Computed values

Within r²SCAN+rVV10, C₁₂H₁₇ClN₄O (space group P1̄) is found to have an E_hull of 189 meV/atom, an atomisation energy per atom of 4.61 eV per atom and a mass per unit volume of 1.45 g/cm³. Y2Fe3CoSi4 (space group P-4m2) was studied in r²SCAN, where its elastic modulus c11 equals 207 GPa, its elastic modulus c12 equals 89.7 GPa, its elastic modulus c13 equals 76.8 GPa, its elastic modulus c33 equals 219 GPa, its elastic modulus c44 equals 90.5 GPa and its elastic modulus c66 equals 105 GPa. Within GGA-PBEsol, Ta₂FeB₂ (space group P4/mbm) is found to have an a of 5.812 Å and a c-axis length of 3.258 Å. Measurements on it find a = 5.862, c = 3.276 Å (powder X-ray diffraction refinement). Within r²SCAN+rVV10 shifted to the HSE06 gap, RbCdAs (space group P6₃/mmc) is found to have a refractive index extrapolated to infinite wavelength of 3.28, a high-frequency dielectric constant of 10.8, a RI at 589 nm of 2.84, a birefringence Δn at long wavelengths of 1.447, an optical anisotropy Δn (589 nm) of 0.540 and a photon energy at which the direct absorption coefficient reaches 1 μm⁻¹ of 0.49 eV. Within r²SCAN+rVV10, LiEuBi (space group Pnma) is found to have a volume of 27 Å^3/atom. A neutral Mo-on-Se antisite (site 4 of 4) in TaNb2MoSe8 (space group Pmm2) (24-atom cell) was studied in vdW-DF2, where its D(E) averaged from about 0.4 eV below to about 0.4 eV above E_F equals 0.519 states/eV per atom. Within r²SCAN, PtFe₆Ni₇ (space group P4/mmm) (at 3 gigapascals) is found to have a volume of 11 Å^3/atom. Within r²SCAN, Rh₄In₃Ga (space group P4/mmm) is found to have a mean Bader charge on rhodium atoms of -0.68 e, a mean Bader charge on indium atoms of 0.68 e and a mean Bader charge on gallium atoms of 0.65 e.